Computed values

We ran MACE-MPA-0 (machine-learned potential) on Li$_7$Pt$_2$ (space group No. 162) and found that its G$_{VRH}$ is 9.66 GPa, its Young's modulus (Voigt–Reuss–Hill average) is 26.63 GPa, its C11 is 54.79 GPa, its C12 is 30.90 GPa, its C13 is 19.01 GPa and its C33 is 82.71 GPa.

When BeAg2PbSe4 (space group I-4) is calculated with PET-OMat-S (machine-learned potential), the G$_{VRH}$ is 15.69 GPa, the Young's modulus (Voigt–Reuss–Hill average) is 42.40 GPa, the C11 is 61.74 GPa, the C12 is 42.83 GPa, the C13 is 40.73 GPa and the C33 is 57.68 GPa.

We ran PET-OMat-S (machine-learned potential) on In2SSe2 (space group Imm2) and found that its G$_{VRH}$ is 12.26 GPa, its Young's modulus (Voigt–Reuss–Hill average) is 30.21 GPa, its Poisson's ratio (Hill) is 0.232, its v$_L$ (polycrystal) is 2.760 km s⁻¹, its isotropic aggregate V$_S$ is 1.630 km s⁻¹ and its elastic Debye temperature θ$_D$ is 172.6 K.

We ran PET-OMAD-S (machine-learned potential) on Y$_4$Ir$_7$Pb$_6$ (space group No. 229) (using the Y$_4$Ir$_7$Ge$_6$ cell parameters) and found that its G$_{VRH}$ is 123.1 GPa, its Young's modulus (Voigt–Reuss–Hill average) is 327.2 GPa, its C11 is 477.0 GPa, its C12 is 240.9 GPa, its C44 is 126.6 GPa and its Poisson's ratio (Hill) is 0.329.

When Rb$_2$Zn$_2$OSe$_2$ (space group No. 12) is calculated with MACE-MPA-0 (machine-learned potential), the G$_{VRH}$ is 15.29 GPa, the Young's modulus (Voigt–Reuss–Hill average) is 38.40 GPa, the highest phonon frequency at q = 0 for the cell used in the calculation is 586.6 cm-1, the Poisson's ratio (Hill) is 0.256, the v$_L$ (polycrystal) is 3.212 km s⁻¹ and the isotropic aggregate V$_S$ is 1.839 km s⁻¹.

When SrCaMgS$_3$ (space group No. 15) is calculated with PET-OMat-S (machine-learned potential), the G$_{VRH}$ is 35.20 GPa, the Young's modulus (Voigt–Reuss–Hill average) is 87.44 GPa, the Poisson's ratio (Hill) is 0.242, the v$_L$ (polycrystal) is 5.896 km s⁻¹, the isotropic aggregate V$_S$ is 3.439 km s⁻¹ and the elastic Debye temperature θ$_D$ is 398.9 K.

When ScZr$_7$ (space group No. 71) is calculated with MACE-MPA-0 (machine-learned potential), the G$_{VRH}$ is 35.58 GPa, the Young's modulus (Voigt–Reuss–Hill average) is 93.12 GPa, the Poisson's ratio (Hill) is 0.309, the v$_L$ (polycrystal) is 4.606 km s⁻¹, the isotropic aggregate V$_S$ is 2.424 km s⁻¹ and the elastic Debye temperature θ$_D$ is 282.0 K.

We ran PET-OMat-S (machine-learned potential) on Mg$_3$ZnO$_4$ (space group No. 65) (using the Mg$_3$MnO$_4$ cell parameters) and found that its G$_{VRH}$ is 84.95 GPa, its Young's modulus (Voigt–Reuss–Hill average) is 209.4 GPa, its Poisson's ratio (Hill) is 0.233, its v$_L$ (polycrystal) is 7.667 km s⁻¹, its isotropic aggregate V$_S$ is 4.526 km s⁻¹ and its elastic Debye temperature θ$_D$ is 690.1 K.

When Al3GaInP5 (space group No. 160) is calculated with PET-OMat-S (machine-learned potential), the G$_{VRH}$ is 43.59 GPa, the Young's modulus (Voigt–Reuss–Hill average) is 109.7 GPa, the C11 is 139.6 GPa, the C12 is 46.59 GPa, the C13 is 38.03 GPa and the C33 is 155.6 GPa.

We ran PBEsol on Ba4AsBrCl4 (space group Cm) and found that its G$_{VRH}$ is 11.93 GPa, its Young's modulus (Voigt–Reuss–Hill average) is 30.71 GPa, its highest phonon frequency at q = 0 for the cell used in the calculation is 186.4 cm-1, its E$_{mix}$ (ref. Ba$_4$AsBr$_5$ and Ba$_4$AsCl$_5$, both Immm) is 2.991 meV per atom, its Poisson's ratio (Hill) is 0.288 and its v$_L$ (polycrystal) is 3.189 km s⁻¹.

When Cd$_2$Hg$_4$Se$_5$S (space group No. 8) is calculated with Stillinger-Weber (force field), the G$_{VRH}$ is 23.51 GPa, the Young's modulus (Voigt–Reuss–Hill average) is 61.61 GPa, the highest phonon frequency at q = 0 for the cell used in the calculation is 340.6 cm-1, the E$_{mix}$ (ref. CdHg$_2$S$_3$ and CdHg$_2$Se$_3$, both Cmc21) is 2.473 meV per atom, the Poisson's ratio (Hill) is 0.310 and the v$_L$ (polycrystal) is 3.415 km s⁻¹.

We ran PET-OMat-S (machine-learned potential) on Ag$_2$TiS$_3$ (space group No. 9) and found that its G$_{VRH}$ is 10.74 GPa, its Young's modulus (Voigt–Reuss–Hill average) is 30.16 GPa, its Poisson's ratio (Hill) is 0.404, its v$_L$ (polycrystal) is 3.921 km s⁻¹, its isotropic aggregate V$_S$ is 1.576 km s⁻¹ and its elastic Debye temperature θ$_D$ is 186.8 K.

We ran r2SCAN on rutile hafnium(IV) oxide and found that its G$_{VRH}$ is 108.7 GPa, its Young's modulus (Voigt–Reuss–Hill average) is 281.2 GPa, its C11 is 285.0 GPa, its C12 is 199.9 GPa, its C13 is 153.8 GPa and its C44 is 109.3 GPa. As measured, HfO2 (P21/c) has a shear modulus of 109.2 GPa (powder, sonic resonance at room temperature). As measured, HfO2 (monoclinic, P21/c) has a Young's modulus of 240 GPa (298 K).

We ran MACE-MPA-0 (machine-learned potential) on WFeIr2 (space group P4/mmm) and found that its G$_{VRH}$ is 194.0 GPa, its Young's modulus (Voigt–Reuss–Hill average) is 482.2 GPa, its C11 is 529.4 GPa, its C12 is 220.0 GPa, its C13 is 202.1 GPa and its C33 is 507.6 GPa.

We ran PET-OMat-S (machine-learned potential) on InHf5N4 (space group C2/m) and found that its G$_{VRH}$ is 66.14 GPa, its Young's modulus (Voigt–Reuss–Hill average) is 176.2 GPa, its Poisson's ratio (Hill) is 0.332, its v$_L$ (polycrystal) is 4.624 km s⁻¹, its isotropic aggregate V$_S$ is 2.318 km s⁻¹ and its elastic Debye temperature θ$_D$ is 318.6 K.

We ran PET-OMat-S (machine-learned potential) on Ti2Pd2Cu2InAl (space group P-4m2) and found that its G$_{VRH}$ is 40.82 GPa, its Young's modulus (Voigt–Reuss–Hill average) is 111.1 GPa, its C11 is 214.9 GPa, its C12 is 59.83 GPa, its C13 is 123.0 GPa and its C33 is 153.6 GPa.

When In$_2$PbZrO$_6$ (space group No. 146) is calculated with SevenNet-l3i5+D3(BJ) (machine-learned potential), the G$_{VRH}$ is 43.26 GPa, the Young's modulus (Voigt–Reuss–Hill average) is 116.5 GPa, the C11 is 219.8 GPa, the C12 is 127.2 GPa, the C13 is 85.81 GPa and the C33 is 147.6 GPa.

We ran SevenNet-l3i5+D3(BJ) (machine-learned potential) on LiNbOsSi (space group F-43m) and found that its G$_{VRH}$ is 22.71 GPa, its Young's modulus (Voigt–Reuss–Hill average) is 66.80 GPa, its C11 is 388.9 GPa, its C12 is 380.1 GPa, its C44 is 56.35 GPa and its Poisson's ratio (Hill) is 0.471.

We ran PET-MAD-S 1.6 (machine-learned potential) on BaScPd$_2$Ga$_2$ (space group No. 164) and found that its G$_{VRH}$ is 24.26 GPa, its Young's modulus (Voigt–Reuss–Hill average) is 64.61 GPa, its C11 is 122.8 GPa, its C12 is 61.31 GPa, its C13 is 38.71 GPa and its C33 is 77.50 GPa.

We ran PET-OMAD-S (machine-learned potential) on AgTl$_5$ (space group No. 123) (using the AgIn$_5$ cell parameters) and found that its G$_{VRH}$ is 12.01 GPa, its Young's modulus (Voigt–Reuss–Hill average) is 34.06 GPa, its C11 is 91.29 GPa, its C12 is 54.51 GPa, its C13 is 64.55 GPa and its C33 is 75.88 GPa.

We ran PET-MAD-S 1.6+D3(BJ) (machine-learned potential) on Ca$_2$CdZnSe$_4$ (space group No. 25) and found that its G$_{VRH}$ is 8.69 GPa, its Young's modulus (Voigt–Reuss–Hill average) is 24.47 GPa, its Poisson's ratio (Hill) is 0.408, its v$_L$ (polycrystal) is 3.740 km s⁻¹, its isotropic aggregate V$_S$ is 1.472 km s⁻¹ and its elastic Debye temperature θ$_D$ is 160.4 K.

We ran PBEsol on InGaTlSb$_3$ (space group No. 9) and found that its G$_{VRH}$ is 19.67 GPa, its Young's modulus (Voigt–Reuss–Hill average) is 51.15 GPa, its Poisson's ratio (Hill) is 0.300, its v$_L$ (polycrystal) is 3.306 km s⁻¹, its isotropic aggregate V$_S$ is 1.767 km s⁻¹ and its elastic Debye temperature θ$_D$ is 182.9 K.

When SrCaFe$_4$Ge$_4$ (space group No. 65) is calculated with PET-OMat-S (machine-learned potential), the G$_{VRH}$ is 45.58 GPa, the Young's modulus (Voigt–Reuss–Hill average) is 110.4 GPa, the Poisson's ratio (Hill) is 0.211, the v$_L$ (polycrystal) is 4.517 km s⁻¹, the isotropic aggregate V$_S$ is 2.733 km s⁻¹ and the elastic Debye temperature θ$_D$ is 346.7 K.

We ran r2SCAN on LiZrRhSn (space group No. 216) and found that its G$_{VRH}$ is 70.39 GPa, its Young's modulus (Voigt–Reuss–Hill average) is 179.7 GPa, its C11 is 196.9 GPa, its C12 is 102.5 GPa and its C44 is 92.05 GPa.